{"formula": "pyrochlore lanthanum dititanate", "sg": "Fd-3m", "case": "neutral Li interstitial defect (Li_i), 44-atom supercell", "xc": "B3LYP", "calculated largest energy gap near the Fermi level [eV]": 3.645, "calculated highest occupied to lowest unoccupied eigenvalue gap [eV]": 1.156, "M_tot per cell [μB]": 1, "highest spin moment of any atom [μB]": 0.592, "expt.": "undoped La2Ti2O7 (P21): optical gap = 4.0 eV"}
{"formula": "Ti2In2N", "sg": "P-3m1", "xc": "r2SCAN", "E_form [eV atom⁻¹]": -0.84}
{"formula": "Rb2SeCl6", "sg": "Fm-3m", "xc": "HSE06", "calculated minimum vertical gap between the valence and conduction bands [eV]": 3.40}
{"formula": "rutile-type silicon dioxide", "case": "under uniaxial strain of +1% in the [100] direction", "xc": "B3LYP", "calculated bandgap energy [eV]": 7.91, "expt.": "unstrained SiO2 (P42/mnm): optical gap = 8.75 eV (single crystal, 290 K, optical absorption threshold)"}
{"formula": "Rb4AsTe4", "sg": "P3", "xc": "r²SCAN+rVV10", "total magnetic moment per atom [μB per atom]": 0.00}
{"formula": "AlBAs2", "sg": "P-4m2", "case": "+2% (001) biaxial strain, out-of-plane dimension fixed", "xc": "PBE+D3(BJ)", "conduction-band effective mass [m_0]": 0.21}
{"formula": "MgRh2In", "sg": "Fm-3m", "xc": "r2SCAN", "calculated bandgap energy [eV]": 0.00}
{"formula": "ScAuAl", "sg": "P-62c", "case": "(10-11) face", "xc": "r2SCAN", "surface energy σ [J m-2]": 1.53}
{"formula": "Ba3Mg2Au2Te2", "sg": "R-3m", "xc": "r²SCAN+rVV10", "E_form [eV atom⁻¹]": -1.18}
{"formula": "AlBP2", "sg": "P-4m2", "case": "-2.25% isotropic strain within the (110) plane", "xc": "PBE", "minimum optical phonon frequency ω_min at the Γ point (imaginary modes negative) [1/cm]": 181.9}
{"formula": "MnSbF8", "sg": "Cc", "xc": "r²SCAN+U+rVV10", "largest atom-resolved magnetic moment [μB]": 3.15, "μ0M [T]": 0.00, "energy gain of the FM state over the most stable alternative spin configuration [meV per magnetic atom]": -1}
{"formula": "Cu8B24S13", "sg": "P1", "xc": "r²SCANh", "E_hull (compound itself excluded from the hull) [meV per atom]": 36}